[r²SCAN shifted to the HSE06 gap] TaON [I41md]: refractive index at 589 nm (across c) = 2.63, refractive index at 589 nm (along c) = 2.60
[r²SCAN+rVV10] CrMoSe4 [P-6m2], at a temperature of 600 K: frequency below which heat is carried in 100 nm grains (50%) = 76 cm-1, frequency below which heat is carried in 100 nm grains (90%) = 127 cm-1
[r²SCAN] LaCuAsO [P4/nmm]: electrons per atom (filled shells, As 4s) = 1.7, band centre from the Fermi level (filled shells, As 4s) = -11.03 eV, electrons per atom (filled shells, As 4p) = 4.0, band centre from the Fermi level (filled shells, As 4p) = -2.88 eV, electrons per atom (filled shells, O 2p) = 4.7, band centre from the Fermi level (filled shells, O 2p) = -3.59 eV
[r²SCAN] Pt2AuZn4 [Cmmm]: states at the Fermi level = 0.25 per eV per atom
[r²SCAN+rVV10] Cd(XeF2)(BF4)2 [P21/c]: calculated layer band gap = 4.11 eV, calculated layer least direct gap = 4.11 eV, calculated layer band gap with spin-orbit coupling = 3.95 eV
[GW (G₀W₀@HSE06)] TiSi2-type RuAl2, ε = +1.5% along [010], all other strain components zero: calculated band gap = 1.1 eV; vs lab value: unstrained RuAl2 (Fddd): band gap = 0.3 eV (polycrystal, 95% dense, Arrhenius fit of resistivity above 500 K)
[r²SCAN] KGaSe3 [Cmc21]: volume = 27 Å³/atom
[r²SCAN] Mg2TaN3 [Cmc21], at a temperature of 600 K: lattice thermal conductivity (a) = 14 W/(m K), lattice thermal conductivity (b) = 14 W/(m K), lattice thermal conductivity (c) = 17 W/(m K)
[r²SCAN] Ca2Pt4Zn3 [Cmce]: elastic constant (C11) = 188 GPa, elastic constant (C12) = 76.2 GPa, elastic constant (C13) = 103 GPa, elastic constant (C22) = 158 GPa, elastic constant (C23) = 107 GPa, elastic constant (C33) = 184 GPa
[r²SCAN+rVV10 with HSE06 band edges] HgCd7Te8 [F-43m], Te on Hg's site (remark: further charges may be stable): emission width at 300 K (electron capture at charge +1) = 0.31 eV
[r²SCAN+rVV10] PuH2Cl8 [P-1]: energy of formation = -1.1 eV/atom
[r²SCAN+SOC] Y4ScS4(110) slab [I4/m], film thickness 11.9 Å: density of states within about 0.2 eV of the Fermi level = 0.680 states/eV per atom
[r²SCAN] BaCaGa4O8 [Imm2]: rms displacement along one axis (O, 0 K) = 6.0 pm, rms displacement along one axis (O, 300 K) = 10.1 pm, rms displacement along one axis (Ca, 0 K) = 4.9 pm, rms displacement along one axis (Ca, 300 K) = 8.8 pm, rms displacement along one axis (Ga, 0 K) = 3.8 pm, rms displacement along one axis (Ga, 300 K) = 7.6 pm
[r²SCAN] Mg3Sn2O7 [Cmc21]: energy of formation = -2.4 eV/atom
[r²SCAN+rVV10] Ca2YScTe4 [P2/m]: elastic constant (C46) = 18.5 GPa
[r²SCAN+rVV10] NaTlPbCl6 [P-31c]: electron density of states mass = 7.0 m_e, effective density of conduction states at 300 K = 4.7e+20 per cm³, distance to the next conduction band = 0.00 eV, hole mass = 6.4 m_e, hole density of states mass = 16 m_e, effective density of valence states at 300 K = 1.6e+21 per cm³